Calculated properties

monoclinic RbTa₂Se₄ in C2/m, monoclinic by r²SCAN+rVV10 → calculated Eg 0.00 eV
monoclinic MgPd₂ in C2/m, monoclinic by r2SCAN meta-GGA → calculated Eg 0.00 eV
rhombohedral Hf₂ZrFe₉ (101̄4) surface in R3̄m, rhombohedral by r2SCAN meta-GGA → WF 3.66 eV
VSi in P213 by HSE06 hybrid DFT → DOS near EF (about ±0.2 eV) 0.297 states/eV per atom, isotropic shear modulus μ (Hill approximation) 66.02 GPa, Hill-averaged Young's modulus 178.6 GPa, c11 282.2 GPa, c12 161.2 GPa, c44 69.96 GPa
monoclinic CaAgGa₄ (110) surface in C2/m, monoclinic, 15.3 Å film by r2SCAN meta-GGA → avg. NN distance rNN 2.647 Å, distance between the top and bottom atomic planes of the slab 13.75 Å, minimum nearest-neighbour distance 2.500 Å
NiAs-type AlAs in P6₃/mmc, hexagonal, +2.4% biaxial strain in the (0001) plane, other dimensions held by DFT (PBEsol) → lowest zone-centre optic mode frequency (negative when imaginary) 144.4 cm⁻¹
orthorhombic SiSe in Cmc2₁, orthorhombic by HSE06 hybrid DFT → calculated Eg 1.02 eV
BaAgAuSe2 in Cmme by r²SCAN+rVV10 → formation energy relative to the convex hull 20 meV/atom, atomization energy per atom 3.93 eV per atom, D_calc 7.93 g/cm³, ΔEf with SOC -0.995 eV per atom
orthorhombic LiCaGe₂ in Pnma, orthorhombic by r2SCAN meta-GGA → average volume per atom 20.9 Å3/atom [observed: volume 21.35 Å³/atom (diffraction)]
TiCoBe2 in I4/mmm by r2SCAN meta-GGA → D_calc 5.00 g/cm³, decomposition energy ΔEd (compound minus competing phases) 104 meV/atom, atomization energy per atom 4.46 eV per atom, density of states at the Fermi level 0.42 per eV per atom
orthorhombic Lu₃Pb₇ in Cmmm, orthorhombic by MACE-MPA-0 (machine-learned potential) → bulk modulus B0 46 GPa
tetragonal CsIF in I4/mmm, tetragonal by DFT (PBEsol) → hole eff. mass (directional harmonic avg.) 1.448 mₑ, isotropic shear modulus μ (Hill approximation) 6.81 GPa, Hill-averaged Young's modulus 18.19 GPa, c11 23.35 GPa, c12 9.38 GPa
rhombohedral CsKSe in R3̄m, rhombohedral by r²SCAN+D4 → lowest zone-centre optic mode frequency (negative when imaginary) 38.85 cm⁻¹, ε∞ (isotropic average) 3.238, orientationally averaged refractive index in the long-wavelength limit 1.800, birefringence Δn (ne − no) -0.018
cubic Ba₂LuPO₆ in Fm3̄m, cubic by r2SCAN meta-GGA → effective mass of electrons 0.42 mₑ
K(110) on top of rutile-structured MgF₂(100) by r²SCAN+rVV10 with HSE06 band edges → n-type Schottky barrier 0.75 eV
rhombohedral GaRhO₃ in R3̄, rhombohedral by r2SCAN meta-GGA → wavenumber of the most intense infrared band 530 cm⁻¹, maximum IR mode intensity 1604 km/mol, total integrated IR intensity 3431 km/mol, highest infrared-active longitudinal optical mode frequency 673 cm⁻¹